Computed values

| compound | space group | system | method | remark | result | experiment |
|---|---|---|---|---|---|---|
| CrRhAu | P4/nmm, No. 129 | - | PBEsol+DMFT | not the ground state | electronic heat capacity coefficient γ 23.166 mJ/(mol K²) | - |
| La2Y7 | P-31m, No. 162 | - | r2SCAN | - | cohesive energy 4.03 eV/atom; states at Fermi level 1.06 per eV per atom; unenhanced Sommerfeld coefficient 22.50 mJ/(mol K²); density 4.80 g/cm³ | - |
| glassy S0.64Ge0.29Te0.07 | - | - | r2SCAN+rVV10 | a learned potential made the glass | vibrational entropy at 300 K 3.84 k_B per atom; zero-point energy 41.2 meV/atom | - |
| La4S2Br3 | P-3m1, No. 164 | - | r2SCAN+rVV10 | - | energy above hull 18 meV/atom; cohesive energy 5.21 eV/atom; states at Fermi level 0.52 per eV per atom; unenhanced Sommerfeld coefficient 11.07 mJ/(mol K²); density 5.51 g/cm³ | - |
| CuGa2AsTe2 | I-4m2, No. 119 | - | r2SCAN+rVV10 | - | isochoric heat capacity (50 K) 52.8 J/(mol K); isochoric heat capacity (100 K) 101.4 J/(mol K); isochoric heat capacity (200 K) 133.8 J/(mol K); isochoric heat capacity (298 K) 142.2 J/(mol K); isochoric heat capacity (600 K) 147.6 J/(mol K); isochoric heat capacity (1000 K) 148.8 J/(mol K) | - |
| BaSrZrNbO6 | F-43m | - | PBEsol+DMFT | - | electronic heat capacity coefficient γ 8.79 mJ/(mol K²) | - |
| Sr2Al6O11 | Pnnm, No. 58 | - | r2SCAN | - | vibrational entropy (50 K) 17 J/(mol K); vibrational entropy (100 K) 66 J/(mol K); vibrational entropy (200 K) 186 J/(mol K); vibrational entropy (298 K) 298 J/(mol K); vibrational entropy (600 K) 562 J/(mol K); vibrational entropy (1000 K) 787 J/(mol K) | - |
| FeMn6Pd | Pmm2 | - | PBEsol+DMFT | - | electronic heat capacity coefficient γ 41.864 mJ/(mol K²) | - |
| Ni4Zn3Al | I4/mmm, No. 139 | - | PBEsol+DMFT | - | electronic heat capacity coefficient γ 7.888 mJ/(mol K²) | - |
| Fe4CoSi | P4/mmm, No. 123 | - | r2SCAN | - | energy above hull 69 meV/atom; cohesive energy 4.84 eV/atom; states at Fermi level 0.52 per eV per atom; unenhanced Sommerfeld coefficient 7.38 mJ/(mol K²); density 7.70 g/cm³ | - |
| SrMnPdAs2 | I-4m2, No. 119 | - | r2SCAN | - | energy above hull 53 meV/atom; cohesive energy 3.80 eV/atom; states at Fermi level 0.39 per eV per atom; unenhanced Sommerfeld coefficient 4.65 mJ/(mol K²); density 6.38 g/cm³ | - |
| 6H hexagonal perovskite RbMgCl3 | - | - | r2SCAN+rVV10 | - | isochoric heat capacity (50 K) 48.5 J/(mol K); isochoric heat capacity (100 K) 84.0 J/(mol K); isochoric heat capacity (200 K) 110.0 J/(mol K); isochoric heat capacity (298 K) 117.5 J/(mol K); isochoric heat capacity (600 K) 123.0 J/(mol K); isochoric heat capacity (1000 K) 124.0 J/(mol K) | - |
| Mg11Cu4In9 | Cmmm, No. 65 | - | r2SCAN | - | energy above hull 25 meV/atom; cohesive energy 2.44 eV/atom; states at Fermi level 0.34 per eV per atom; unenhanced Sommerfeld coefficient 19.0 mJ/(mol K²); density 5.28 g/cm³ | - |
| Sr3Ga3Ge2SbO14 | P321, No. 150 | - | r2SCAN | - | vibrational entropy (50 K) 37 J/(mol K); vibrational entropy (100 K) 133 J/(mol K); vibrational entropy (200 K) 322 J/(mol K); vibrational entropy (298 K) 478 J/(mol K); vibrational entropy (600 K) 819 J/(mol K); vibrational entropy (1000 K) 1097 J/(mol K) | - |
| RhNb3S6 | P6322, No. 182 | - | r2SCAN | - | energy above hull 0.0 meV/atom; cohesive energy 5.44 eV/atom; states at Fermi level 0.29 per eV per atom; unenhanced Sommerfeld coefficient 6.9 mJ/(mol K²); density 5.46 g/cm³ | - |
| Fe8N | I4/mmm | - | r2SCAN | - | energy above hull 0.0 meV/atom; cohesive energy 4.74 eV/atom; states at Fermi level 0.36 per eV per atom; unenhanced Sommerfeld coefficient 7.65 mJ/(mol K²); density 7.58 g/cm³ | density = 7.5 g/cm³ (x-ray density) |
| Ca2CoNi3As4 | P-4m2 | - | r2SCAN | - | energy above hull 12 meV/atom; cohesive energy 4.12 eV/atom; states at Fermi level 0.43 per eV per atom; unenhanced Sommerfeld coefficient 10.1 mJ/(mol K²); density 6.30 g/cm³ | - |
| Sc5VN6 | C2/m | - | r2SCAN | - | energy above hull 36 meV/atom; cohesive energy 6.47 eV/atom; states at Fermi level 0.19 per eV per atom; unenhanced Sommerfeld coefficient 5.4 mJ/(mol K²); density 4.56 g/cm³ | - |
| Sc3Ru2Si3 | Cmcm, No. 63 | - | r2SCAN | - | energy above hull 3 meV/atom; cohesive energy 5.78 eV/atom; states at Fermi level 0.36 per eV per atom; unenhanced Sommerfeld coefficient 6.72 mJ/(mol K²); density 5.20 g/cm³ | - |
| NaFeP | P4/nmm, No. 129 | (101) slab, 9.8 Å thick | PBEsol+DMFT | - | electronic heat capacity coefficient γ 13.209 mJ/(mol K²) | - |
| Sr2BiSnO6 | P21/c, No. 14 | - | r2SCAN | - | energy above hull 43 meV/atom; cohesive energy 4.81 eV/atom; states at Fermi level 0.19 per eV per atom; unenhanced Sommerfeld coefficient 4.5 mJ/(mol K²); density 6.88 g/cm³; formation energy with spin-orbit coupling -2.143 eV/atom | - |
| type-II clathrate Ge | Fd-3m | - | r2SCAN | - | volume at 300 K 26.26 Å³/atom; density at 300 K 4.59 g/cm³; static bulk modulus 62 GPa; bulk modulus at 0 K 61 GPa; bulk modulus at 300 K 60 GPa; heat capacity at constant pressure at 300 K 23.2 J/(mol K) | Ge (P43212): volume = 20.45 Å³/atom (diffraction); Ge (cubic, Fd-3m): density = 5.323 g/cm³ (298 K); Ge (diamond, Fd-3m): heat capacity = 23.2 J/(mol K) (300 K); Ge (phase not stated): bulk modulus = 77 GPa (powder, from equation-of-state fit, energy-dispersive X-ray diffraction) |
| Pd8GeAs2 | C2/m | - | r2SCAN | - | energy above hull 12 meV/atom; cohesive energy 4.25 eV/atom; states at Fermi level 0.36 per eV per atom; unenhanced Sommerfeld coefficient 9.2 mJ/(mol K²); density 10.6 g/cm³ | - |
| RePd2PtO6 | Cmmm, No. 65 | - | PBEsol+DMFT | - | electronic heat capacity coefficient γ 47.86 mJ/(mol K²) | - |
| RbPdF3 | Pm-3m | - | r2SCAN | - | vibrational entropy (50 K) 19.5 J/(mol K); vibrational entropy (100 K) 59.5 J/(mol K); vibrational entropy (200 K) 122.0 J/(mol K); vibrational entropy (298 K) 165.5 J/(mol K); vibrational entropy (600 K) 248.5 J/(mol K); vibrational entropy (1000 K) 311.5 J/(mol K) | - |
| PuOsB4 | Pbam, No. 55 | - | r2SCAN | - | energy above hull 5 meV/atom; cohesive energy 6.58 eV/atom; states at Fermi level 0.30 per eV per atom; unenhanced Sommerfeld coefficient 4.32 mJ/(mol K²); density 12.81 g/cm³; formation energy with spin-orbit coupling -0.574 eV/atom | - |
| RuCoNi2 | P-6m2, No. 187 | (11-20) slab, 3.8 Å thick | PBEsol+DMFT | - | electronic heat capacity coefficient γ 125.40 mJ/(mol K²) | - |
| glassy Al0.5Si0.5Ox | - | - | r2SCAN+rVV10 | a learned potential made the glass | vibrational entropy at 300 K 1.68 k_B per atom; zero-point energy 98.2 meV/atom | - |
| BaSr2Y6O12 | P-6, No. 174 | - | r2SCAN | - | vibrational entropy (50 K) 36 J/(mol K); vibrational entropy (100 K) 130 J/(mol K); vibrational entropy (200 K) 330 J/(mol K); vibrational entropy (298 K) 491 J/(mol K); vibrational entropy (600 K) 823 J/(mol K); vibrational entropy (1000 K) 1084 J/(mol K) | - |
| La3ZnAl2 | P-3m1, No. 164 | - | r2SCAN | - | energy above hull 59 meV/atom; cohesive energy 3.77 eV/atom; states at Fermi level 0.82 per eV per atom; unenhanced Sommerfeld coefficient 11.58 mJ/(mol K²); density 5.40 g/cm³ | - |
| LaPd2GaGe | P4/nmm, No. 129 | - | r2SCAN | - | energy above hull 0.0 meV/atom; cohesive energy 4.66 eV/atom; states at Fermi level 0.67 per eV per atom; unenhanced Sommerfeld coefficient 7.85 mJ/(mol K²); density 8.42 g/cm³ | - |
| FeGa2S5 | Pmn21, No. 31 | - | PET-MAD, harmonic, at constant volume, on a structure that the potential relaxed and DFT didn't | - | harmonic heat capacity at 298 K by a learned potential 172.8 J/(mol K) | - |